Calculations on Ru2YSiC [Cmcm] with DFT-r2SCAN yield a cell volume per atom of 15 Å³ per atom. With DFT-r2SCAN, we obtain for Cu4K3F12 [I4mm] a cell volume per atom of 13 Å³ per atom. Calculations on V4Ti2H13 [Amm2] with DFT-r2SCAN yield a cell volume per atom of 6 Å³ per atom. Calculations on cubic Na2S (-1.5% biaxial strain in the (110) plane) with MACE-MPA-0 (machine-learned potential) yield a cell volume per atom of 23 Å³ per atom. In the lab, unstrained Na2S (Fm-3m) shows a volume of 23.39 Å³/atom (diffraction). With DFT-r2SCAN, we obtain for Ni9Mn8Li10Ge9 [Imm2] a cell volume per atom of 12 Å³ per atom. With r2SCAN+U, we obtain for MoLi3F6 [P-3c1] a cell volume per atom of 11 Å³ per atom. Calculations on zinc-blende BP [F-43m] (-1.5% biaxial strain in the (001) plane) with GFN1-xTB (tight binding) yield a cell volume per atom of 12 Å³ per atom. When unstrained BP (F-43m) is measured, the volume is 11.77 Å³/atom (diffraction). With DFT-PBEsol, we obtain for CoCaN [P4_2/mmc] a cell volume per atom of 14 Å³ per atom. Calculations on Ru2CuAl [I-4m2] with DFT-r2SCAN yield a cell volume per atom of 13 Å³ per atom. Calculations on Si3AsP2Cl3 [P31m] with DFT-r2SCAN yield a cell volume per atom of 24 Å³ per atom. With PET-OMAD-S (machine-learned potential), we obtain for MoSiC2 [P-4m2] a cell volume per atom of 11 Å³ per atom. With DFT-r2SCAN, we obtain for Cs5Fe2P4 [C2] a cell volume per atom of 36 Å³ per atom. Calculations on zinc-blende CuBr with rSCAN yield a cell volume per atom of 23 Å³ per atom. In experiments on it, the volume is 23.03 Å³/atom (diffraction). With HSE06+D3, we obtain for LiOCN [R3m] a cell volume per atom of 10 Å³ per atom. With DFT-r2SCAN, we obtain for TaMo [P4/mmm] (3 + 3 superlattice) a cell volume per atom of 17 Å³ per atom. Calculations on FeTiSi [Pnma] with DFT-r2SCAN yield a cell volume per atom of 13 Å³ per atom. Experiment gives FeTiSi (Ima2) a volume of 13.23 Å³/atom (diffraction). With MACE-MPA-0 (machine-learned potential), we obtain for cubic perovskite CsCaBr3 [Pm-3m] a cell volume per atom of 38 Å³ per atom. Calculations on Al3Pt2 [P-3m1] with MEAM (force field) yield a cell volume per atom of 16 Å³ per atom. With DFT-PBEsol, we obtain for Si3GeSn2 [Imm2] (-1.6% uniaxial strain along [001]) a cell volume per atom of 25 Å³ per atom. With DFT-r2SCAN, we obtain for CdOHBr [Pnma] a cell volume per atom of 17 Å³ per atom. With SevenNet-0 (machine-learned potential), we obtain for NiSi3P4 [I-42m] (+1% biaxial strain in the (001) plane) a cell volume per atom of 18 Å³ per atom. Experimentally, unstrained NiSi3P4 (I-42m) has a volume of 17.22 Å³/atom (diffraction). With r2SCAN+rVV10, we obtain for CsI2F3 [Cmcm] a cell volume per atom of 29 Å³ per atom. Calculations on Ga2La [P6/mmm] with MACE-MPA-0 (machine-learned potential) yield a cell volume per atom of 24 Å³ per atom. Experimentally, it has a volume of 23.71 Å³/atom (diffraction). Calculations on AuAgO3 [Cc] with r2SCAN+rVV10 yield a cell volume per atom of 13 Å³ per atom. Calculations on Ni3P4S2 [P2_1/c] with DFT-r2SCAN yield a cell volume per atom of 16 Å³ per atom. Calculations on PaScRa2O6 [Fm-3m] with DFT-PBE yield a cell volume per atom of 16 Å³ per atom. With r2SCAN+rVV10, we obtain for rock-salt SnAs [Fm-3m] a cell volume per atom of 23 Å³ per atom. With DFT-HSE06, we obtain for GaSbO4 [Pmn2_1] a cell volume per atom of 12 Å³ per atom. Calculations on Lu2CSe [R-3m] with rev-vdW-DF2 yield a cell volume per atom of 18 Å³ per atom. Calculations on Cd2Ba [Imma] with r2SCAN+rVV10 yield a cell volume per atom of 31 Å³ per atom. Calculations on Cu2SnSb [P-6m2] with DFT-PBE yield a cell volume per atom of 20 Å³ per atom. Calculations on Zr3WN4 [Pm-3m] with DFT-r2SCAN yield a cell volume per atom of 12 Å³ per atom.